Computed values

- orthorhombic TiNbB2 (space group #38), neutral Nb vacancy, 28-atom cell: rev-vdW-DF2 mean density of states in a window of roughly ±0.4 eV centred on EF 0.486 states/eV per atom
- cubic La3Sn (space group #221), (211) surface plane: GGA-PBE E_surf 0.85 J/m^2
- monoclinic Ba2TiO4 (space group #14), temperature: 300: Boltzmann equation in PET-MAD, on a structure that the potential relaxed and DFT didn't coherence fraction κC/κL at 300 K (MLIP, BTE) 33 %, relative weight of the four-phonon channel in the scattering of phonons that carry heat, from MLIP-based Boltzmann transport at 300 K 11 %, κ-weighted median phonon MFP (MLIP, BTE, 300 K) 8.2 nm
- orthorhombic Mg5Mn2O8 (space group #71): r2SCAN meta-GGA (remark: the magnetic order is undecided) largest atom-resolved magnetic moment 4.12 μB, saturation magnetisation μ_0M_s 0.00 T, energy of the lowest non-ferromagnetic order relative to the ferromagnetic state -25 meV per magnetic atom
- tetragonal BaGa2Se4 (space group #97): DD-r²SCANH with spin-orbit coupling theoretical energy gap 3.18 eV
- hexagonal Y4Mg5Al3 (space group #187): r2SCAN meta-GGA bulk modulus B 56 GPa
- GdGaAl (space group P63/mmc): r2SCAN meta-GGA largest atom-resolved magnetic moment 7.21 μB, saturation magnetisation μ_0M_s 0.00 T, magnitude of the spin polarization at the Fermi level 0.0 %, energy of the lowest non-ferromagnetic order relative to the ferromagnetic state -11 meV per magnetic atom
- orthorhombic MgWO4 (space group #18): r²SCAN+rVV10 theoretical lowest direct bandgap 2.95 eV [experimental value: MgWO4 (wolframite, monoclinic, P2/c): band gap 4.06 eV]
- chalcopyrite CuInTe2, temperature: 300: Boltzmann equation in PET-MAD, on a structure that the potential relaxed and DFT didn't coherence fraction κC/κL at 300 K (MLIP, BTE) 2 %, relative weight of the four-phonon channel in the scattering of phonons that carry heat, from MLIP-based Boltzmann transport at 300 K 18 %, κ-weighted median phonon MFP (MLIP, BTE, 300 K) 147.7 nm
- tetragonal CsMn2AsPo (space group #107): r2SCAN meta-GGA largest atom-resolved magnetic moment 4.12 μB, saturation magnetisation μ_0M_s 0.00 T, energy of the lowest non-ferromagnetic order relative to the ferromagnetic state -313 meV per magnetic atom
- RbTlSb2Te4 (space group R-3m): r²SCAN+rVV10 mean atomic volume 35.0 Å³/atom
- monoclinic AuPO4 (space group #15): HSE06 hybrid DFT theoretical energy gap 3.67 eV
- MoS2, 2D sheet: GGA-PBEsol ionization potential 6.00 eV
- rhombohedral Ni3Se2: PET-OMAD-S (machine-learned potential) mean atomic volume 14.5 Å³/atom [experimental value: volume 15.22 Å³/atom (diffraction)]
- hexagonal Pd3Pt3Sn2Si (space group #189): r2SCAN meta-GGA bulk modulus B 176 GPa
- monoclinic AgHgGaSe3 (space group #5): r²SCAN+rVV10, averaged at 300 K average hole effective mass 1.10 m_0
- AcF3 (space group P63/mmc): HSE06 hybrid DFT theoretical energy gap 9.10 eV
- orthorhombic C (space group #69), 2D sheet, 2 layers: r²SCAN+rVV10 work function φ 4.31 eV [experimental value: C (graphene monolayer, P63/mmc): work function 4.4 eV (monolayer, UPS)]
- orthorhombic BaIrIn2 (space group #63): linear response in PBEsol EPC constant λ 0.41
- tetragonal Ti2RhB2 (space group #127): r2SCAN meta-GGA magnetic moment 0.00 μB per atom
- monoclinic K2MnAuF8 (space group #12): r²SCAN+U+rVV10 formation enthalpy -2.44 eV/atom
- tetragonal Li4PdPt3H4 (space group #123): phonons alone in PBEsol, at 300 K electron λ_mfp(300 K) 27.1 nm
- tetragonal CrMn (space group #123): r2SCAN meta-GGA magnetic moment 0.09 μB per atom
- BaSrTi2O6 (space group Fm-3m): r²SCANh theoretical smallest valence-to-conduction band gap at the same k-point 3.072 eV [experimental value: BaSrTi2O6 (alloy, Pm-3m): smallest direct gap 3.96 eV (film, optical transmittance)]
- monoclinic Be3ZnPo2Te2 (space group #6): HSE06 hybrid DFT theoretical lowest direct bandgap 2.50 eV
- CsCl-type NiAl, compare: elements: BEEF-vdW formation energy calculated with the BEEF-vdW functional -0.659 eV/atom, σ(ΔEf) over the BEEF-vdW ensemble 0.062 eV/atom [experimental value: formation enthalpy -0.609 eV/atom (ordered)]
- AlB2-type WB2: r2SCAN meta-GGA theoretical density 13.00 g/cm³, cohesive energy 6.83 eV/atom, density of states at the Fermi energy 0.429 per eV per atom [experimental value: WB2 (hexagonal): density 12.75 g/cm³]
- trigonal Ag3InCl6 (space group #163): r²SCAN+rVV10 theoretical density 4.59 g/cm³, energy relative to the most stable decomposition products 11 meV atom⁻¹, cohesive energy 2.98 eV/atom
- In2SbP (space group P-4m2): GGA-PBEsol polycrystalline shear wave velocity 2.149 km s⁻¹, elastic Debye temperature θD 230.4 K
- cubic PdAl2 (space group #225): r²SCAN+rVV10 mean atomic volume 17.0 Å³/atom
- trigonal TiHfCN (space group #156): r2SCAN meta-GGA mean density of states in a window of roughly ±0.2 eV centred on EF 0.344 states/eV per atom, average Fermi velocity 4.511 10⁵ m/s, orientationally averaged unscreened plasma frequency 4.304 eV, basal-plane Drude plasma energy ħω_p 3.609 eV, intraband plasma energy for polarisation parallel to the c axis 5.433 eV, direction-averaged ρλ 13.23 10⁻¹⁶ Ω m²
- Na3TbTl4 (space group R32): r2SCAN meta-GGA theoretical density 8.28 g/cm³, density of states at the Fermi energy 0.422 per eV per atom